Simulation summary

DFT (LDA) gives PuCu₂Si₂ [I4/mmm, tetragonal] a total magnetic moment per atom of 0.0 μ_B/atom.
r2SCAN+rVV10 predicts that C₁₂H₂₀Cl₂N₂O₂Pd [P2₁, monoclinic] has a CBM effective mass of 17.00 mₑ.
DFT-r2SCAN predicts that Ni3Pt2Ga8 [Cmmm] has a plasma frequency of 5.63 eV, a Fermi-surface rms average of vF of 6.96 ×10⁵ m/s, a ρλ of 11.8 ×10⁻¹⁶ Ω m², a minimum unscreened plasma frequency of 5.10 eV, an ωp,max of 5.93 eV and a product of bulk resistivity and mean free path (ρ0λ) along the optimal axis of 10.4 ×10⁻¹⁶ Ω m².
DFT-r2SCAN gives Li₃AmS₃ [R3̄, rhombohedral] an Am-projected spin moment magnitude from a calculation with spin-orbit coupling of 5.67 μ_B and a total spin mag. moment incl. SO coupling of 5.85 μB per formula unit.
r2SCAN shifted to the HSE06 gap predicts that Cs₂BaNp₂O₇ [I4/mmm, tetragonal] has a direct-transition absorption onset at α = 1 × 10⁴ cm⁻¹ of 3.15 eV, a computed absorption edge offset above Eg of 0.03 eV, a direct-transition absorption onset at α = 10 × 10⁴ cm⁻¹ of 3.96 eV, a direct-transition absorption coefficient α(589 nm) of 0.00 per μm and a photovoltaic efficiency limit of a 0.5 μm film from direct optical transitions of 1.9 %.
r2SCAN+U gives Na3Ce5Cl18 [P-6] an energy above the hull (EAH) of 8 meV per atom and a mass density of 3.61 g/cm3.
r2SCAN+rVV10 and HSE06 predicts that Cs₂IrOCl₅ [Cmcm, orthorhombic] has a vibrational frequency with the highest IR intensity of 301 cm-1, a band strength A of the most intense IR absorption of 188 km/mol, an infrared intensity sum of 800 km/mol and a highest polar longitudinal optical phonon frequency of 822 cm-1.
AMSET without the carriers' screening of phonons (r2SCAN's bands fitted to HSE06's, with spin-orbit coupling) predicts that AgGa₅S₈ [P4̄2m, tetragonal] has a polar optical phonon (POP) fraction of intrinsic hole scattering at 600 K of 89 %, a best-to-worst-axis S²σ ratio at 600 K from AMSET, at the hole concentration that maximises the best-axis S²σ of 133.7, a p-type PF_max (AMSET, best axis, 600 K) of 12.9 μW/(cm K²), a hole conductivity σp from AMSET (10¹⁹ holes/cm³, 600 K) of 5 S/cm and an AMSET carrier mobility at a p-type doping level of 10¹⁹ cm⁻³ and T = 600 K of 3 cm2/V·s.
vdW-DF2 predicts that α-cadmium arsenide [I4₁/acd, tetragonal] has a V/N of 30 Å³ per atom. As measured, it has a volume of 25.36 Å³/atom (100 K, diffraction).
r2SCAN with HSE06 band edges predicts that a P-on-Se antisite defect (PSe) in ZnAlPSe [R3m, rhombohedral] (in the growth regime where the defect forms most readily) has a ΔHf (EF = E_VBM + Eg/2) of 0.03 eV.
HSE06 with spin–orbit coupling gives electrons in CsPbBr3 [P4/mbm] a peak relaxation-time-normalized power factor at 600 K with S at least 100 μV K⁻¹ in absolute value of 5.2 ×10¹⁰ W/(m K² s) and a peak relaxation-time-normalized power factor at 900 K with S at least 100 μV K⁻¹ in absolute value of 10 ×10¹⁰ W/(m K² s).
DFT-r2SCAN gives Li₅ReN₄ [Pmmn, orthorhombic] an average QTAIM charge of Li of 0.88 e, an average QTAIM charge of Re of 2.18 e and an average QTAIM charge of N of -1.64 e.